DFT results

At the r2SCAN+U level, Mg$_{30}$CoAlO$_{32}$ (P4/mmm) shows a gap slope with pressure of 45.6 meV/GPa, a calculated gap slope with log volume of -7.66 eV and a hydrostatic bulk modulus of 168 GPa.

At the r2SCAN+U level, NiTeO3 (Pnma) shows a gap slope with pressure of 2.8 meV/GPa, a calculated gap slope with log volume of -0.32 eV, a calculated least direct gap slope with log volume of -0.64 eV, a log moment slope with log volume of 0.07 and a hydrostatic bulk modulus of 114 GPa.

At the r2SCAN+U level, Ni$_6$O$_7$ (P$\bar{1}$) shows a gap slope with pressure of -2.6 meV/GPa, a calculated gap slope with log volume of 0.46 eV, a calculated least direct gap slope with log volume of 0.39 eV, a log moment slope with log volume of 0.28 and a hydrostatic bulk modulus of 176 GPa.

According to r2SCAN, Ca$_6$ON$_2$F$_3$ (C2/m) has a gap slope with pressure of 23.7 meV/GPa, a calculated gap slope with log volume of -1.62 eV, a calculated least direct gap slope with log volume of 4.96 eV, a log moment slope with log volume of -0.03 and a hydrostatic bulk modulus of 68.4 GPa.

At the r2SCAN level, ordered Ga$_{0.75}$Al$_{0.25}$N (Pm) shows a gap slope with pressure of 35.9 meV/GPa, a calculated gap slope with log volume of -7.22 eV, a calculated least direct gap slope with log volume of -7.22 eV and a hydrostatic bulk modulus of 201 GPa.

According to r2SCAN, Na2Pr4O2Cl9 (P21/m) (remark: 4f levels left out; 4f moments left out) has a gap slope with pressure of -58.4 meV/GPa, a calculated gap slope with log volume of 2.02 eV, a calculated least direct gap slope with log volume of 1.95 eV, a log moment slope with log volume of 0.03 and a hydrostatic bulk modulus of 34.6 GPa.

At the r2SCAN level, cubic perovskite strontium zirconate shows a gap slope with pressure of 15.3 meV/GPa, a calculated gap slope with log volume of -2.54 eV, a calculated least direct gap slope with log volume of -1.15 eV and a hydrostatic bulk modulus of 166 GPa. Experiment gives SrZrO3 (Pnma) a bulk modulus of 157 GPa (powder, quoted from McKnight et al. and Knight and Bull).

At the r2SCAN level, Na3GaB4O9 (P21/m) shows a gap slope with pressure of 78.7 meV/GPa, a calculated gap slope with log volume of -4.77 eV, a calculated least direct gap slope with log volume of -4.77 eV and a hydrostatic bulk modulus of 60.6 GPa.

At the r2SCAN+U level, Bi$_3$FeO$_6$ (Cmc2$_1$) shows a gap slope with pressure of -8.3 meV/GPa, a calculated gap slope with log volume of 0.41 eV, a calculated least direct gap slope with log volume of -0.23 eV, a log moment slope with log volume of 0.01 and a hydrostatic bulk modulus of 49.9 GPa.

According to r2SCAN+rVV10, TlZnInCl$_4$ (P2$_1$/m) has a gap slope with pressure of -131 meV/GPa, a calculated gap slope with log volume of 2.34 eV, a calculated least direct gap slope with log volume of 1.96 eV and a hydrostatic bulk modulus of 17.8 GPa.

At the r2SCAN level, Na$_2$C$_3$O$_2$ (C2/c) shows a gap slope with pressure of -24.1 meV/GPa, a calculated gap slope with log volume of 0.84 eV, a calculated least direct gap slope with log volume of 0.69 eV and a hydrostatic bulk modulus of 34.9 GPa.

At the r2SCAN+rVV10 level, YCuMgTe$_3$ (P2$_1$/m) shows a gap slope with pressure of -34.2 meV/GPa, a calculated gap slope with log volume of 1.51 eV, a calculated least direct gap slope with log volume of 1.13 eV and a hydrostatic bulk modulus of 44.1 GPa.

According to r2SCAN+rVV10, Mg$_2$Sn$_2$As$_3$P (C2) has a gap slope with pressure of 86.0 meV/GPa, a calculated gap slope with log volume of -4.92 eV, a calculated least direct gap slope with log volume of -4.92 eV and a hydrostatic bulk modulus of 57.2 GPa.

At the r2SCAN level, MgGa4O7 (C2/c) shows a gap slope with pressure of 37.9 meV/GPa, a calculated gap slope with log volume of -4.76 eV, a calculated least direct gap slope with log volume of -4.76 eV and a hydrostatic bulk modulus of 126 GPa.

According to r2SCAN+U, Cr6(P3O10)(P2O7)2 (P21/m) has a gap slope with pressure of -1.6 meV/GPa, a calculated gap slope with log volume of 0.14 eV, a calculated least direct gap slope with log volume of 0.13 eV, a log moment slope with log volume of 0.09 and a hydrostatic bulk modulus of 86.1 GPa.

At the r2SCAN+rVV10 level, Sr3EuCl8 (I4/mmm) shows a gap slope with pressure of -69.3 meV/GPa, a calculated gap slope with log volume of 2.79 eV, a calculated least direct gap slope with log volume of 2.63 eV, a log moment slope with log volume of 0.00 and a hydrostatic bulk modulus of 40.2 GPa.

According to r2SCAN, Ca$_2$ScF$_7$ (P2$_1$/c) has a gap slope with pressure of 11.7 meV/GPa, a calculated gap slope with log volume of -0.97 eV, a calculated least direct gap slope with log volume of -0.78 eV and a hydrostatic bulk modulus of 83.2 GPa.

At the r2SCAN level, anhydrite (CaSO4) (Cmcm) shows a gap slope with pressure of 77.7 meV/GPa, a calculated gap slope with log volume of -5.32 eV, a calculated least direct gap slope with log volume of -6.06 eV and a hydrostatic bulk modulus of 68.5 GPa. In the lab, CaSO4 (Cmcm) shows a bulk modulus of 56.1 GPa (anhydrite, adiabatic).

According to r2SCAN, Ba$_2$CrO$_5$ (C2/m) has a gap slope with pressure of -88.3 meV/GPa, a calculated gap slope with log volume of 2.62 eV, a calculated least direct gap slope with log volume of 1.85 eV and a hydrostatic bulk modulus of 29.7 GPa.

According to r2SCAN+rVV10, PbMo$_2$O$_5$(SeO$_3$)$_2$ (P$\bar{1}$) has a gap slope with pressure of -102 meV/GPa, a calculated gap slope with log volume of 3.47 eV, a calculated least direct gap slope with log volume of 2.86 eV and a hydrostatic bulk modulus of 33.9 GPa.

At the r2SCAN+rVV10 level, LaTaS$_4$ (I4$_1$/amd) shows a gap slope with pressure of -17.3 meV/GPa, a calculated gap slope with log volume of 0.96 eV, a calculated least direct gap slope with log volume of 1.18 eV and a hydrostatic bulk modulus of 55.1 GPa.

According to r2SCAN+rVV10, Ga3AsSe3 (Cm) has a gap slope with pressure of 113 meV/GPa, a calculated gap slope with log volume of -5.24 eV, a calculated least direct gap slope with log volume of -4.88 eV and a hydrostatic bulk modulus of 46.3 GPa.

According to r2SCAN+U, ZnNiScO$_4$ (C2/c) has a gap slope with pressure of -1.5 meV/GPa, a calculated gap slope with log volume of 0.26 eV, a calculated least direct gap slope with log volume of 0.23 eV, a log moment slope with log volume of 1.04 and a hydrostatic bulk modulus of 169 GPa.

At the r2SCAN+U level, NbW$_3$(PO$_4$)$_6$ (P1) shows a gap slope with pressure of 23.2 meV/GPa, a calculated gap slope with log volume of -1.52 eV, a calculated least direct gap slope with log volume of -1.42 eV, a log moment slope with log volume of 0.08 and a hydrostatic bulk modulus of 65.3 GPa.